## zircon-type hafnium orthosilicate, temperature: 300, grain: 1
DFT (r2SCAN) results
largest principal value of the r2SCAN BTE lattice thermal conductivity tensor at room temperature: 22.16 W/m-K
average LTC at room temperature excluding isotope scattering, from r2SCAN Boltzmann transport calculations: 20.39 W/m-K
4-phonon to total scattering rate ratio for heat-carrying modes (phonon BTE, r2SCAN, 300 K): 3.5 %
mean free path above which phonons carry half of the heat at room temperature (Boltzmann transport, r²SCAN): 88.5 nm
BTE-calculated LTC along the a axis at room temperature using r2SCAN: 19.30 W/m-K
r2SCAN lattice thermal conductivity κ_L in the b direction at room temperature from the phonon Boltzmann equation: 19.30 W/m-K
observed: thermal conductivity 13.3 W/(m K) (polycrystal, 97.6% dense, 303 K, laser flash and hot disk)

## Li2CdO2 in #164
DFT (r2SCAN) results
largest principal value of the r2SCAN BTE lattice thermal conductivity tensor at room temperature: 7.16 W/m-K

## ordered SnTe0.5Se0.5 in #14
r²SCAN+rVV10 results
largest principal value of the r2SCAN BTE lattice thermal conductivity tensor at room temperature: 1.52 W/m-K

## SrTi(BO3)2 in #148
DFT (r2SCAN) results
largest principal value of the r2SCAN BTE lattice thermal conductivity tensor at room temperature: 6.56 W/m-K

## TiGe2O6 in P42/mnm
DFT (r2SCAN) results
largest principal value of the r2SCAN BTE lattice thermal conductivity tensor at room temperature: 20.10 W/m-K

## ZnBeS2 in #160, temperature: 300
DFT (r2SCAN) results
largest principal value of the r2SCAN BTE lattice thermal conductivity tensor at room temperature: 28.13 W/m-K
average LTC at room temperature excluding isotope scattering, from r2SCAN Boltzmann transport calculations: 28.29 W/m-K
4-phonon to total scattering rate ratio for heat-carrying modes (phonon BTE, r2SCAN, 300 K): 7.0 %
mean free path above which phonons carry half of the heat at room temperature (Boltzmann transport, r²SCAN): 141.3 nm
BTE-calculated LTC along the a axis at room temperature using r2SCAN: 28.13 W/m-K
r2SCAN lattice thermal conductivity κ_L in the b direction at room temperature from the phonon Boltzmann equation: 28.13 W/m-K

## ordered CdSnAs1.5P0.5 in #5
r²SCAN+rVV10 results
largest principal value of the r2SCAN BTE lattice thermal conductivity tensor at room temperature: 8.65 W/m-K

## Be2GeO4 in #122, temperature: 300
DFT (r2SCAN) results
largest principal value of the r2SCAN BTE lattice thermal conductivity tensor at room temperature: 51.02 W/m-K
average LTC at room temperature excluding isotope scattering, from r2SCAN Boltzmann transport calculations: 54.90 W/m-K
4-phonon to total scattering rate ratio for heat-carrying modes (phonon BTE, r2SCAN, 300 K): 2.0 %
mean free path above which phonons carry half of the heat at room temperature (Boltzmann transport, r²SCAN): 124.1 nm
BTE-calculated LTC along the a axis at room temperature using r2SCAN: 51.02 W/m-K
r2SCAN lattice thermal conductivity κ_L in the b direction at room temperature from the phonon Boltzmann equation: 51.02 W/m-K